## monoclinic SrCuSbTe3 in P2_1/m, valence-band holes
HSE06 + SOC results
absolute Seebeck coefficient S(T = 900 K) at doping level N = 1e+18 cm⁻³: 218 μV/K
absolute Seebeck coefficient S(T = 900 K) at doping level N = 1e+19 cm⁻³: 459 μV/K
absolute Seebeck coefficient S(T = 900 K) at doping level N = 1e+20 cm⁻³: 269 μV/K
absolute Seebeck coefficient S(T = 900 K) at doping level N = 1e+21 cm⁻³: 76 μV/K

## orthorhombic MoCo5 in Cmmm
MACE-MPA-0 (machine-learned potential) results
isotropic shear modulus μ (Hill approximation): 114.3 GPa
modulus of elasticity (Hill average): 289.5 GPa
νH: 0.266
longitudinal acoustic velocity (polycrystalline average): 6.147 km s⁻¹
transverse sound velocity vt of the polycrystalline aggregate: 3.470 km s⁻¹
θD from elastic constants: 510.8 K

## tetragonal Cd4TeSe2S in I-42m, 300 K
r2SCAN+rVV10 results
frequency ω at which the normalized cumulative κL reaches 50%: 23 1/cm
frequency ω at which the normalized cumulative κL reaches 90%: 59 1/cm

## MgAl2GeO6 in C2/c, (100) surface, 7.9 Å film
HSE06 hybrid DFT results
conduction band minimum below the vacuum level: 3.63 eV

## famatinite-type Cu3SbSe4
r2SCAN meta-GGA results
polycrystalline shear modulus G: 23.8 GPa
E_iso: 63.7 GPa
aggregate Poisson's ratio: 0.340
elastic stiffness coefficient c11: 86.9 GPa
elastic stiffness coefficient c12: 56.8 GPa
elastic stiffness coefficient c13: 55.9 GPa
expt.: shear modulus 19 GPa (298 K), Young's modulus 53 GPa (298 K), Poisson's ratio 0.3 (polycrystal, 96.6% dense, 295 K, from measured sound velocities)

## hexagonal Mg3PdIn3Ge2 in P-62m
r2SCAN meta-GGA results
Vzz(Ge): -4.77 ×10²¹ V/m²
asymmetry parameter of the electric field gradient at Ge: 0.00
magnitude of the Ge quadrupole coupling constant: 22.6 MHz
highest ν_NQR(Ge): 3.77 MHz

## Rb2Ti6O13 in C2/m, at 300 K
r2SCAN meta-GGA results
lattice thermal conductivity: 4.1 W/m·K
isotopically pure lattice thermal conductivity: 4.2 W/m·K
lattice thermal conductivity κL for 100 nm grains: 3.2 W/m·K
lattice heat diffusivity: 1.7 mm²/s
constant-volume volumetric heat capacity ρc_v: 2.42 MJ/(m³ K)
heat-capacity-weighted anharmonic linewidth (% of frequency): 2.9

## tetragonal Mn4CoPd in P4/mmm
MACE-MPA-0 (machine-learned potential) results
mean atomic volume: 13.0 Å³ per atom

## monoclinic C12H15Cl2O4P in P2_1
r2SCAN+rVV10 results
Vzz(P): 6.09 ×10²¹ V/m²
asymmetry parameter of the electric field gradient at P: 0.79

## NiTiTeO6 in P-31c
r2SCAN+U results
shear modulus: 72 GPa
Young modulus: 185 GPa

## cubic Rb2NaSmCl6 in Fm-3m
DFT (PBEsol) results
net spin moment: 0.50 Bohr magnetons per atom

## tetragonal Li2PbSiS4 in I-42m
r2SCAN shifted to the HSE06 gap + SOC results
computed E_onset − Eg: 0.08 eV
direct optical absorption onset E_onset at 10 μm⁻¹: 2.70 eV
optical absorption coefficient for vertical transitions at a wavelength of 589 nm: 0.00 per μm
ideal solar cell efficiency η (thickness L = 0.5 μm, direct absorption): 16.9 %

## orthorhombic HgCd2SeS2 in Cmc2_1, Li dopant on a Hg site (Li_Hg), in the growth environment that most promotes this defect
r2SCAN+rVV10 with HSE06 band edges results
remark: further charges may be stable
formation energy at the VBM for charge state +1: 1.40 eV
formation energy at the VBM for charge state 0: 0.91 eV
formation energy at the VBM for charge state -1: 1.02 eV

## tetragonal Pt2CuAl4 in P4/mmm
r2SCAN meta-GGA results
density of states N(E) averaged over approximately EF ± 0.2 eV: 0.284 states/eV per atom

## tetragonal Y5GaAl4 in P4/mmm, (101) surface, 10.5 Å thick
DFT (PBEsol) results
computed energy gap: 0.00 eV

## cubic HfCo2Zn in Fm-3m
r2SCAN meta-GGA results
abs(m_spin) on Co (SOC): 1.17 μB

## orthorhombic IrB2 in Pmmn
r2SCAN meta-GGA results
shear modulus: 105 GPa
Young modulus: 282 GPa

## orthorhombic La(CN2)F in Cmcm
r2SCAN meta-GGA results
electronic part of the relative permittivity (εel): 4.04
ionic contribution to the dielectric constant: 10.4
refractive index (RI): 2.01
Δn: 0.361
normal-incidence reflectivity from ε∞: 0.113
αe: 7.97 Å³ per formula unit

## monoclinic Ca2Pd3Ge2 in C2/m
r2SCAN meta-GGA results
average Bader volume of Ca: 13.9 Å³
average Bader volume of Pd: 22.5 Å³
average Bader volume of Ge: 20.9 Å³

## Ti2NbNi2 in P4/mbm
r2SCAN meta-GGA results
bare Drude plasma energy: 3.17 eV
smallest principal Drude plasma energy ħω_p: 2.27 eV
lowest plasmon energy: 16.24 eV
solar absorptivity of the opaque material: 37 %
luminous transmittance of a 10 nm thick film: 19 %
bandwidth of hyperbolic dispersion: 0.00 eV

## cubic Ca3Pd6Ga2 in Im-3m
r2SCAN meta-GGA results
ΔHf: -0.77 eV atom⁻¹

## film of tetragonal AgAlSe2(101) on tetragonal LaOF(101), lattice match 2
r2SCAN+rVV10 with HSE06 band edges results
VBO (AgAlSe2 − LaOF): 1.26 eV
CBO (AgAlSe2 − LaOF): -2.82 eV

## C7H6N4O4 in P-1
r2SCAN+rVV10 shifted to the HSE06 gap results
computed E_onset − Eg: 0.06 eV
direct optical absorption onset E_onset at 10 μm⁻¹: 2.18 eV
ideal solar cell efficiency η (thickness L = 0.5 μm, direct absorption): 18.7 %

## monoclinic Ca3P2 in C2/m, 300 K
r2SCAN+rVV10 results
median heat-carrier MFP: 30 nm
median phonon group velocity (heat-carrying modes): 3.4 km s⁻¹
thermal-conductivity-weighted median phonon lifetime: 7.9 ps

## antiperovskite Ce3AlN in Pm-3m
r2SCAN, quasi-harmonic to first order results
direction-averaged linear expansion coefficient αL(300 K) computed with the r2SCAN functional: 8.97 ppm/°C
mean αL (r²SCAN, 300–1000 K): 9.0 ppm/°C
mode-averaged Grüneisen parameter at 300 K calculated with the r²SCAN functional: 0.97
constant-volume thermal pressure coefficient at 300 K from the r2SCAN functional: 1.62 MPa/K

## trigonal Nb3V8Au in P3m1
r2SCAN meta-GGA results
elastic modulus c11: 280 GPa
elastic modulus c12: 136 GPa
elastic modulus c13: 128 GPa
elastic modulus c33: 259 GPa
elastic modulus c44: 57.7 GPa
elastic modulus c14: -0.2 GPa

## HfZrO4 in Pc, F–vacancy complex (F_O–Vac_Hf), compositionally ordered alloy
HSE06 hybrid DFT results
remark: F_O–v_Hf(+1) can rearrange into a lower defect; the host may rearrange around F_O–v_Hf(+1); F_O–v_Hf can rearrange into a lower defect; shallow levels aren't counted
highest stable q: 1 e

## rhombohedral LiHoS2 in R-3m
r2SCAN meta-GGA results
K0: 53 GPa

## C14H13N3O7 in P-1
r2SCAN+rVV10 shifted to the HSE06 gap results
refractive index for 589 nm light polarised at an angle of 31° to the a-axis: 1.54
principal refractive index at 589 nm (42° from b): 2.08
principal refractive index at 589 nm (axis inclined 44° to c): 2.24

## triclinic AuSnPSe3 in P-1
r2SCAN+rVV10 results
mean atomic volume: 26.7 Å³ per atom

## trigonal ScMgB in P-3m1
r2SCAN meta-GGA results
n(Sc 3d) per atom summed over filled states: 1.9
DOS-weighted average of E − EF over occupied Sc 3d states: -1.64 eV
n(B 2p) per atom summed over filled states: 2.6
DOS-weighted average of E − EF over occupied B 2p states: -3.84 eV

## perovskite KMgF3 in Pm-3m, at 300 K
r2SCAN meta-GGA results
frequency ω at which the normalized cumulative κL reaches 50%: 134 1/cm
frequency ω at which the normalized cumulative κL reaches 90%: 323 1/cm